Simulation summary

orthorhombic ReCe2C2 (Pnma)
functional: r2SCAN meta-GGA
mean Ce Bader volume: 19.5 Å^3
mean Re Bader volume: 20.7 Å^3
mean C Bader volume: 13.5 Å^3

tetragonal AgIr3La2As4 (P-4m2)
functional: r2SCAN meta-GGA
incompressibility K: 140 GPa

tetragonal PdK2H4 (I4/mmm), p-type conduction
functional: r²SCAN + spin-orbit coupling
remark: The holes are so heavy that they may hop rather than move in bands, which the calculation assumes
maximum power factor per unit relaxation time (PF/τ) at 300 K: 12 ×10¹⁰ W/(m K² s)
maximum power factor per unit relaxation time (PF/τ) at 600 K: 11 ×10¹⁰ W/(m K² s)
maximum power factor per unit relaxation time (PF/τ) at 900 K: 9.7 ×10¹⁰ W/(m K² s)

interface of BiScO3 with Ba0.5Sr0.5HfO3 (substrate: Ba0.5Sr0.5HfO3(001))
functional: a dielectric-dependent hybrid + spin-orbit coupling
remark: this method failed a lab check: barrier for electrons
barrier height for electrons going from BiScO3 to Ba0.5Sr0.5HfO3: 1.589 eV

tetragonal Sn4InCu3La2 (P-4m2)
functional: r2SCAN meta-GGA
zz component of the La electric-field-gradient tensor in its principal axis system: 4.94 ×10²¹ V/m²
EFG asymmetry parameter η at the La site: 0.51
modulus of the lanthanum nuclear quadrupole coupling e²Qq/h: 24.6 MHz
highest-frequency La NQR line: 5.13 MHz
zz component of the In electric-field-gradient tensor in its principal axis system: -6.61 ×10²¹ V/m²
EFG asymmetry parameter η at the In site: 0.00

hexagonal ZrTe2 (P6_3mc)
functional: rev-vdW-DF2
heat of formation: -0.88 eV atom⁻¹
measured: ZrTe2 (P-3m1): formation enthalpy = -294.1 kJ/mol (powder, 298.15 K, fluorine combustion calorimetry)

monoclinic Sn2Co (C2/m)
functional: r2SCAN meta-GGA
interband contribution to ε2 at 0.5 eV: 48
interband contribution to ε2 at 0.75 eV: 48
interband contribution to ε2 at 1 eV: 40
interband contribution to ε2 at 1.25 eV: 32
interband contribution to ε2 at 1.5 eV: 25
interband contribution to ε2 at 2 eV: 20

tetragonal Li2N3Br (P4/mbm)
functional: HSE06+BSE
electron–hole binding energy of the lowest direct excitonic state: 1.278 eV
excitation energy of the lowest-lying bright excitonic state: 3.425 eV
refractive index at λ = 589 nm from the Bethe–Salpeter equation: 2.016

orthorhombic GaCa3Ge3 (Imm2)
functional: r2SCAN meta-GGA
ħω_p: 3.14 eV
rms Fermi velocity ⟨v_F²⟩^(1/2): 5.04 ×10⁵ m/s
resistivity–mean free path product (ρλ): 27.3 ×10⁻¹⁶ Ω m²
ωp,min: 1.79 eV
maximum plasma frequency: 4.21 eV
product of resistivity and electron mean free path along the most favourable axis: 15.1 ×10⁻¹⁶ Ω m²

rhombohedral Ni7Ca2 (R-3m)
functional: r2SCAN meta-GGA
modulus of rigidity (G): 59 GPa
modulus of elasticity in tension: 153 GPa

orthorhombic Ga3Zn2Sc2 (Cmcm)
functional: r2SCAN meta-GGA
Sc 3d projected DOS at the Fermi level (states/eV per Sc atom): 0.71
Zn 3d projected DOS at the Fermi level (states/eV per Zn atom): 0.009
Ga 4s projected DOS at the Fermi level (states/eV per Ga atom): 0.014
Ga 4p projected DOS at the Fermi level (states/eV per Ga atom): 0.18

tetragonal Al5WNbTi (P4/mmm)
functional: HISS
DOS near EF (about ±0.4 eV): 0.325 states/eV per atom

orthorhombic Pd2Sb (Cmc2_1)
functional: HSE06 + spin-orbit coupling
undoped electrical conductivity over relaxation time along the c axis at 300 K: 180 ×10¹⁸ per Ω m s
undoped electrical conductivity over relaxation time along the c axis at 600 K: 180 ×10¹⁸ per Ω m s
undoped electrical conductivity over relaxation time along the c axis at 900 K: 190 ×10¹⁸ per Ω m s

Ac5GaTe4 (I4/m)
functional: r²SCAN+rVV10
magnetic moment: 0.00 μB/atom

monoclinic MgBiF5 (C2/c)
functional: r2SCAN meta-GGA
electronic dielectric constant: 2.41
ionic contribution to the dielectric constant: 9.27
refraction index: 1.55
birefringence: 0.061
reflectance in the transparent region below the gap: 0.047
electronic polarisability: 8.02 Å³ per formula unit

rhombohedral AlAu6Sr (R-3m)
functional: r2SCAN meta-GGA
unscreened free-electron (Drude) plasma energy: 4.56 eV
smallest principal value of unscreened ħω_p: 2.25 eV
LSPR quality factor −ε′/ε″ (λ = 633 nm): 0.41
absorptance averaged over the solar spectrum in the opaque limit: 35 %
fraction of daylight transmitted by a 10-nm-thick film: 25 %
hyperbolic window width: 0.00 eV

hexagonal Sn2In3Rh6B2 (P-62m)
functional: r2SCAN meta-GGA
Rh 4d projected DOS at the Fermi level (states/eV per Rh atom): 0.30
In 5s projected DOS at the Fermi level (states/eV per In atom): 0.044
In 5p projected DOS at the Fermi level (states/eV per In atom): 0.17
Sn 5s projected DOS at the Fermi level (states/eV per Sn atom): 0.041
Sn 5p projected DOS at the Fermi level (states/eV per Sn atom): 0.27
B 2p projected DOS at the Fermi level (states/eV per B atom): 0.15

orthorhombic IrGe4 (Ccce)
functional: r2SCAN meta-GGA
remark: metallic, and in good metals electrons carry most of the heat
bulk/shear modulus ratio: 1.78
speed of sound (longitudinal): 4.55 km/s
shear wave velocity: 2.58 km/s
average elastic wave velocity vm: 2.87 km/s
Debye temperature: 330 K
minimum phonon thermal conductivity: 0.81 W m⁻¹ K⁻¹
measured: IrGe4 (P3121): Debye temperature = 357.8 K (calorimetric, low-temperature specific heat)

La6O5N (C2/m)
functional: r2SCAN meta-GGA
C46: 17.8 GPa

rhombohedral YAg2RbCl6 (R3)
functional: r²SCAN+rVV10
me*: 0.44 mₑ

tetragonal RbGeO (I4/mmm), pressure: 3 GPa
functional: HSE06 hybrid DFT
calculated E_gap: 0.00 eV

rock-salt SnTe
functional: r²SCAN+rVV10
heat of formation: -0.28 eV atom⁻¹
measured: formation enthalpy = -61.2 kJ/mol (NaCl structure (B1), 298 K)

Zr2Pt2GePb (R3m)
functional: HLE17
directionally averaged hole effective mass (harmonic mean): 0.421 mₑ

orthorhombic Al3Ni (Pmmm), (001) biaxial strain, ε = +0.8%
functional: PET-OMAD-S (machine-learned potential)
frequency of the lowest Γ-point optical mode (negative values denote imaginary frequencies): 149.2 1/cm